Calculated properties

Formula & Symmetry & System & measured & Functional & Remark & Result \\
\hline
Lu2ZnTiO6 & #146 & - & - & r²SCAN & - & energy of formation -3.2 eV/atom \\
hexagonal strontium nickelate & - & - & - & r²SCAN+U+rVV10 & - & volume 12 Å³/atom \\
Zn2SO & P-4m2 & - & - & GGA-PBEsol & - & volume 15 Å³/atom \\
antimony tetroxide & #141 & - & - & SCAN & - & density of states within about 0.2 eV of the Fermi level 0.211 states/eV per atom \\
rhombohedral chromium(III) chloride & #148 & u: 7.1, double counting: following, kelvin: 600 & CrCl3 (R-3): optical gap = 1.76 eV (single crystal, low-temperature absorbance) & PBEsol+DMFT at 600 K with U = 7.1 eV, paramagnetic & - & paramagnet's gap by DMFT 1.8 eV; paramagnet's largest lasting local moment along one axis by DMFT 3.1 μB; largest instantaneous local moment along one axis by DMFT 3.22 μB \\
ZnTe, doped with 10^18.3 cm⁻³ Li, grown at 625 °C with anion share 0.8 & - & - & - & VASP (PBEsol with hybrid band edges) & in holes, at the solubility limit & log10 of the doping limit per cm³ 17.49 \\
CoCr2O7 & Cmcm & - & - & r²SCAN+U & the magnetic order is undecided & largest atomic moment 2.58 μB; magnetisation 0.00 T; lead of parallel spins over the best other order 0.0 meV per magnetic atom \\
NaCdAs & #29 & - & NaCdAs (Pnma): volume = 22.71 Å³/atom (diffraction) & r²SCAN & - & volume 26 Å³/atom \\
Hf2TiCN2 & #164 & - & - & PET-OMat-S (machine-learned potential) & - & energy of formation -1.5 eV/atom \\
spinel Cu2GeO4 & I41/amd & - & - & r²SCAN & - & calculated least direct gap 1.60 eV \\
YCuP2 & #129 & - & YCuP2 (Cmme): volume = 17.13 Å³/atom (diffraction) & GGA-PBE & - & volume 17 Å³/atom \\
hcp Ru & P63/mmc & at 4.5 GPa & - & GFN1-xTB (tight binding) & - & lowest optical phonon at the zone centre (negative if imaginary) 165.3 cm⁻¹ \\
CdCN2 & R-3m & - & - & r²SCAN+D4 & without LO-TO splitting & top optical phonon 2049 cm-1 \\
sodium carbonate & #9 & - & - & PBE0 & - & calculated band gap 6.8 eV \\
Ba5Tl2Pb & #140 & - & - & r²SCAN+rVV10 & - & energy of formation -0.5 eV/atom \\
Ba2ZrS4 & I4/mmm & start: r²SCAN & - & GW (G₀W₀@r²SCAN) & - & calculated band gap 1.8 eV \\
NaV2H6 & P4/mmm & - & - & r²SCAN & - & net moment 0.0 μB/atom \\
Li2SeO4·H2O & #4 & - & - & r²SCAN+rVV10 & - & net moment 0.0 μB/atom \\
Ba2SrNb2O8 & #14 & - & - & r²SCAN & - & calculated least direct gap 5.08 eV \\
BaTeS2 & #113 & - & - & GGA-PBE & - & energy of formation -1.1 eV/atom \\
ordered Cs0.2Rb0.8F & #83 & - & - & r²SCAN+rVV10 & - & density 4.80 g/cm³; energy above competing phases 44 meV/atom; cohesive energy 3.73 eV/atom \\
Hf2TcRh & Fm-3m & - & - & r²SCAN & - & density 13.60 g/cm³; energy above competing phases 13 meV/atom; cohesive energy 6.98 eV/atom; states at Fermi level 0.31 per eV per atom \\
NaAu(IO3)4 & P1 & - & band gap = 2.6 eV & HSE & - & calculated least direct gap 3.63 eV \\
KNaAg2Cl4 & #65 & - & - & r²SCAN & - & electronic permittivity 3.39; lowest optical vibration -67 cm⁻¹; highest vibration at Γ, with the longitudinal shift 252 cm⁻¹ \\